{"compound": "palmierite-type barium orthovanadate", "system": "r²SCAN-relaxed geometry", "experiment": "band gap = 3.8 eV (powder, diffuse reflectance)", "method": "CAM-B3LYP", "computed Eg [eV]": 8.62}
{"compound": "B1 burnt lime", "system": "chlorine atom occupying an oxygen lattice site, under the most favorable growth conditions for the defect", "method": "r2SCAN with HSE06 band edges", "remark": "further charges may be stable", "midgap formation energy [eV]": 0.21}
{"compound": "La4SiTe3", "space_group": "I4/mmm", "method": "r2SCAN+rVV10", "n(La 5d) per atom summed over filled states": 2.1, "n(La 4f) per atom summed over filled states": 0.2, "occupied La 4f band center relative to the Fermi level [eV]": -2.06, "n(Si 3p) per atom summed over filled states": 3.1, "occupied Si 3p band center relative to the Fermi level [eV]": -1.49, "n(Te 5s) per atom summed over filled states": 1.6}
{"compound": "SnV2(PO4)3", "space_group": "C2", "method": "HSE06", "maximum magnitude of the atomic-sphere moment μ(V) [μ_B]": 1.50}
{"compound": "BaNi2In", "space_group": "P63/mmc", "method": "r²SCAN", "remark": "metallic, and in good metals electrons carry most of the heat", "Pugh's ratio B/G": 2.88, "longitudinal sound velocity [km/s]": 3.67, "transverse speed of sound [km/s]": 1.79, "mean sound velocity vm [km/s]": 2.01, "ΘD [K]": 209, "minimum phonon thermal conductivity [W/(m K)]": 0.49}
{"compound": "amorphous As29Te56Se15", "method": "r2SCAN+rVV10", "remark": "a learned potential made the glass", "material density [g/cm3]": 5.275, "E-modulus [GPa]": 18.667, "average atomic coordination": 2.343, "bond length (mean) [angstrom]": 2.641, "formation energy per atom [eV atom⁻¹]": 0.089}
{"compound": "zinc(II) sulfate", "space_group": "Pnma", "system": "lithium atom occupying a zinc lattice site", "method": "r2SCAN with HSE06 band edges", "remark": "further charges may be stable; By its imaginary polar vibration the perfect crystal would distort at 0 K, and these numbers are for the undistorted form", "ε(0/-) − Ev [eV]": 1.42, "Ec − ε(0/-) [eV]": 4.81}
{"compound": "In2MoO6", "space_group": "P42/mnm", "system": "magnesium atom occupying an indium lattice site", "method": "r2SCAN with HSE06 band edges", "remark": "further charges may be stable", "ZPL position for electron capture by a center of charge 0 [eV]": 1.57, "lattice relaxation energy for electron capture by the 0 charge state [eV]": 1.14, "avg. phonon energy (e⁻ capture at q = 0) [meV]": 44, "lower limit on the Huang–Rhys factor for electron capture by a center of charge 0": 25.9, "classical electron capture barrier for charge state 0 [eV]": 0.04}
{"compound": "GdH9C6O9", "space_group": "P21", "method": "PBEsol ΔSCF, scaled to measurement", "predicted lowest Ce³⁺ 4f → 5d excitation energy [eV]": 4.10}
{"compound": "film of Ba4As2O(001) on Nb2Se9(001)", "method": "r2SCAN+rVV10", "W_sep [J/m^2]": 0.95, "shortest interatomic distance across the interface [angstrom]": 2.43, "interface dipole Δ [eV]": -1.83}
{"compound": "MgZnAsI", "space_group": "R-3m", "method": "rVV10", "incompressibility [GPa]": 32}
{"compound": "CsCuAuBr6", "space_group": "P1", "method": "r2SCAN+rVV10", "net magnetic moment μ [μ_B/atom]": 0.11}